Calculated properties

## CuMoFe2Pt4 [P4/mmm, #123], +1.5% biaxial strain in the (001) plane
DFT (PBEsol) results
lattice parameter a: 2.757 Å
c: 14.65 Å
mass density: 15.68 g/cm^3
mean nearest-neighbour distance: 2.653 Å
minimum first-shell distance around Mo: 2.755 Å
maximum distance from Mo to its first-shell neighbors: 2.757 Å

## AgBiZrS4 [Imma]
HSE06 with spin–orbit coupling results
intrinsic carrier concentration at 900 K: 2.4e+16 per cm³

## barium borophosphate [P3121, #152], at 600 K
r2SCAN meta-GGA results
upper cut-off frequency enclosing 50% of the integrated spectral thermal conductivity κ(ω) for 100 nm grains: 136 cm^-1
upper cut-off frequency enclosing 90% of the integrated spectral thermal conductivity κ(ω) for 100 nm grains: 713 cm^-1

## gallium(II) telluride [C2/m, #12]
HSE06 hybrid DFT results
calculated bandgap energy: 1.0 eV
lab value: GaTe (layered, C2/m): band gap 1.8 eV (0 K)

## Rb2LiRhF6 [Fm-3m]
HSE06 hybrid DFT results
mass density: 4.612 g/cm^3
mean nearest-neighbour distance: 2.195 Å
lattice parameter a: 8.284 Å
avg. NN distance at the Li site (6 neighbors): 2.151 Å

## Y3H3I2ClBr3 [Cm, #8]
PET-OMat-S+D3(BJ) (machine-learned potential) results
remark: without LO-TO splitting
highest Γ-point phonon frequency: 1139 cm^-1

## Rb2ZrW3O12 [R-3m]
r2SCAN meta-GGA results
VB1–VB2 splitting: 0.00 eV

## RaCr5Se8 [C2/m, #12]
r2SCAN meta-GGA results
volume magnetization μ_0M: 0.61 T
electron spin polarisation at ε_F: 100 %

## Sc2Rh3Zn [P-3m1]
r2SCAN meta-GGA results
ω_p: 4.63 eV
rms electron group velocity at E_F: 7.29 ×10⁵ m/s
product of resistivity and mean free path: 17.7 ×10⁻¹⁶ Ω m²
minimum unscreened plasma frequency: 4.46 eV
maximum plasma frequency: 4.72 eV
resistivity–mean free path product along the best axis: 17.2 ×10⁻¹⁶ Ω m²

## h-barium titanium oxide
r2SCAN meta-GGA results
electron density-of-states effective mass: 0.79 m₀
conduction band effective density of states N_c at 300 K: 1.8e+19 per cm³
E_CB2 − E_CB1: 0.13 eV
m_h: 2.6 m₀
hole density-of-states effective mass: 2.7 m₀
N_V (300 K): 1.1e+20 per cm³

## Cu23Ag17 (011) [P1, #1]
r2SCAN meta-GGA results
surface formation energy: 1.2 J m⁻²

## La2AlSi2 [P4/mbm, #127]
r2SCAN meta-GGA results
absolute value of the nuclear quadrupole coupling constant of aluminum: 6.10 MHz
Al NQR frequency ν_NQR (highest line): 1.83 MHz
principal EFG component V_zz at the Si site: -3.98 ×10²¹ V/m²
asymmetry parameter of the electric field gradient at Si: 0.09

## ZnSnF4 [P-1, #2], free carriers (electrons)
HSE06 with spin–orbit coupling results
peak relaxation-time-normalized power factor at 300 K with S at least 100 μV K⁻¹ in absolute value: 3.8 ×10¹⁰ W/(m K² s)
peak relaxation-time-normalized power factor at 600 K with S at least 100 μV K⁻¹ in absolute value: 12 ×10¹⁰ W/(m K² s)

## Tl2AgCuCl5 [Cmc21, #36]
r²SCAN+U+rVV10 results
density of states at the Fermi level: 0.54 per eV per atom

## Nb3V(PO4)6 [P1, #1]
r²SCAN+U results
second-order elastic constant C44: 51.5 GPa
second-order elastic constant C55: 51.7 GPa
second-order elastic constant C66: 54.8 GPa
second-order elastic constant C14: -14.3 GPa
second-order elastic constant C15: -1.9 GPa
second-order elastic constant C16: -1.1 GPa

## Gd2FeCoSi2 [P-4m2, #115]
r2SCAN meta-GGA results
real part of the dielectric function at 633 nm: -0.39
Im(ε) at 633 nm: 14

## Ca2PdGa3 [Cm, #8]
r2SCAN meta-GGA results
Pd 4d PDOS per atom integrated over occupied states: 9.4
occupied Pd 4d band centre relative to E_F: -3.18 eV
Ga 4s PDOS per atom integrated over occupied states: 1.3
occupied Ga 4s band centre relative to E_F: -6.33 eV
Ga 4p PDOS per atom integrated over occupied states: 2.5
occupied Ga 4p band centre relative to E_F: -2.53 eV

## BaSr2MgSi2O8 [P-3m1, #164]
HSE06 hybrid DFT results
calculated smallest direct gap: 6.836 eV

## Cr3GaC [Cmcm]
MACE-MPA-0 (machine-learned potential) results
compression modulus: 169 GPa

## SrMgAsF [P4/nmm]
r2SCAN meta-GGA results
shear elastic modulus: 31.9 GPa
Young's modulus (Y): 79.6 GPa
lateral contraction ratio ν: 0.25
mass density: 4.11 g/cm^3
hydrostatic bulk modulus: 52.1 GPa
universal anisotropy: 0.37

## Ti3RhGa2 [P4/mmm, #123]
r2SCAN meta-GGA results
remark: metallic, and in good metals electrons carry most of the heat
ratio of bulk to shear moduli (K/G): 2.02
longitudinal acoustic velocity: 5.81 km s⁻¹
shear sound velocity: 3.17 km s⁻¹
Debye-averaged speed of sound: 3.54 km s⁻¹
Debye temp.: 424 K
minimum lattice thermal conductivity κ_min: 1.1 W/(m·K)

## rutile IrO2 (100)/orthorhombic NdRhO3 (100)
r²SCAN+rVV10 with HSE06 band edges results
remark: this method failed a lab check: a barrier's change between two metals on one substrate; 4f levels left out
electron barrier height: 0.450 eV
hole barrier height: 1.81 eV

## imiterite Ag2HgS2
r2SCAN meta-GGA results
remark: without LO-TO splitting
highest Γ-point phonon frequency: 327 cm^-1

## NbRhCo2 [P4/mmm]
HSE06 hybrid DFT results
electronic DOS in a window of about ±0.2 eV centered on the Fermi energy: 0.368 states/eV per atom
average Fermi velocity: 5.149 10⁵ m/s
G_VRH: 159.9 GPa
Young's modulus (Voigt–Reuss–Hill average): 401.1 GPa
c11: 440.9 GPa
c12: 209.5 GPa

## Cs2KNaTe2 [Ibam]
r²SCAN+rVV10 results
absolute value of the nuclear quadrupole coupling constant of potassium: 1.52 MHz
K NQR frequency ν_NQR (highest line): 0.761 MHz
principal EFG component V_zz at the Na site: 0.165 ×10²¹ V/m²
asymmetry parameter of the electric field gradient at Na: 0.87
absolute value of the nuclear quadrupole coupling constant of sodium: 0.415 MHz
Na NQR frequency ν_NQR (highest line): 0.232 MHz

## Ag13Al2 [P-1, #2]
r2SCAN meta-GGA results
⟨q_Bader⟩(Ag): -0.15 e
⟨q_Bader⟩(Al): 0.99 e

## Mn2CoGe [F-43m, #216], -0.75% uniaxial strain along [001]
DFT (PBEsol) results
remark: doubtful
net spin moment: 0.8 μ_B/atom
lab value: unstrained Mn2CoGe (F-43m): saturation moment per atom 0.7475 μB (polycrystal, 5 K, SQUID)

## Zr2TaNbGe2 [Immm], +1.5% biaxial strain in the (001) plane
PET-OMat-S (machine-learned potential) results
lowest zone-centre optic mode frequency (negative when imaginary): 102.9 cm^-1

## Rb2Zn2AsP [P-6m2], Ba on Rb's site
r²SCAN+rVV10 with HSE06 band edges results
E(0/+1) - E_VBM: 1.16 eV
donor ionization energy (0/+1): 0.02 eV

## KCl5 [Cm]
r²SCAN+rVV10 results
ΔE_f: -0.9 eV per atom

## CsHgBi3 [Cmcm, #63]
r²SCAN+rVV10 results
ΔE_f: -0.2 eV per atom

## C16H12K2O6 [P21/c], F on O's site, site 4e at 0.08 0.66 0.32
r²SCAN+rVV10 with HSE06 band edges results
no. of unpaired e⁻ (charge +1): 0.00
no. of unpaired e⁻ (charge 0): 1
no. of unpaired e⁻ (charge -1): 0.00